Computed values

crystal, symmetry, case, theory, remark, result, observed
KNa2TiCl6, #1, -, r2SCAN+U+rVV10, -, calculated bandgap energy 1.80 eV, -
Li2WCl6, R-3, -, r2SCAN+U+rVV10, -, average volume per atom 21.5 Å^3/atom, -
Sr2Zn3Si, #69, -, r²SCAN, -, crystal density 4.53 g/cm³; decomposition energy (negative if stable) 34 meV/atom; cohesion energy 2.46 eV/atom; density of states at the Fermi level 0.39 per eV per atom, -
NaCa2Cl5, Cmcm, -, r2SCAN+rVV10, -, average Bader volume per Na atom 9.6 Å³; average Bader volume per Ca atom 13.3 Å³; average Bader volume per Cl atom 35.6 Å³, -
Sr4ZrTi3O12, #47, holes, HSE06 + SOC, -, Seebeck coefficient α for a doping density of 1e+18/cm³ at 300 K 699 μV/K; Seebeck coefficient α for a doping density of 1e+19/cm³ at 300 K 501 μV/K; Seebeck coefficient α for a doping density of 1e+20/cm³ at 300 K 309 μV/K; Seebeck coefficient α for a doping density of 1e+21/cm³ at 300 K 139 μV/K, -
Co3PdNi, R3m, -, PBEsol+DMFT, -, largest long-lived d-shell local moment in the paramagnetic state 1.109 μ_B; highest instantaneous on-site magnetic moment of the d electrons 1.730 μ_B; mass enhancement factor 2.509, -
β-Al1.5In0.25Ga0.25O3/β-Al0.75In0.5Ga0.75O3 interface grown on β-Ga2O3(010), -, -, a dielectric-dependent hybrid + SOC, -, conduction band offset ΔEc (positive if lower in the first layer) -1.000 eV; calculated band gap of the first layer 6.176 eV; calculated band gap of the second layer 4.960 eV, -
K2AuP, Cmcm, Ba on K's site, DD-RSH-CAM, -, (0/+1) CTL above the VBM 1.91 eV; (0/+1) CTL below the CBM 0.04 eV, -
filled skutterudite PrOs4P12, -, -, r²SCAN, -, D(EF) with spin-orbit interaction 0.29 per eV per atom, -
HfTiRuPtSb2, #9, +0.8% [010] uniaxial strain, r²SCAN, doubtful, one-third of the trace of the high-frequency dielectric tensor 16.78; n∞ (orientational average) 4.096, -
CsLiS, #166, -, PET-OMAD-S (machine-learned potential), -, lowest zone-center optical phonon frequency (negative if imaginary) 42.61 cm⁻¹, -
Y4PdPS2, P2/m, -, r²SCAN, -, occupation n_3p per S atom 4.7; centre of gravity of the occupied S 3p states with respect to the Fermi energy -5.02 eV, -
TlInGeF6, #156, -, r²SCAN, -, hull distance 81 meV/atom; cohesion energy 3.91 eV/atom; crystal density 5.81 g/cm³; formation energy with SOC -2.371 eV/atom, -
Ta2NbP, #63, -, r²SCAN, -, CIELAB lightness L* 78; a* (CIELAB colour) 2; CIELAB b* 2; CIELAB chroma C* 2, -
ScAg2Si2, #139, -, HSE06, -, calculated bandgap energy 0.00 eV, -
nickel(II) telluride, #129, -, r2SCAN+rVV10, -, average volume per atom 20.8 Å^3/atom, NiTe (P63/mmc): volume 18.15 Å³/atom (diffraction)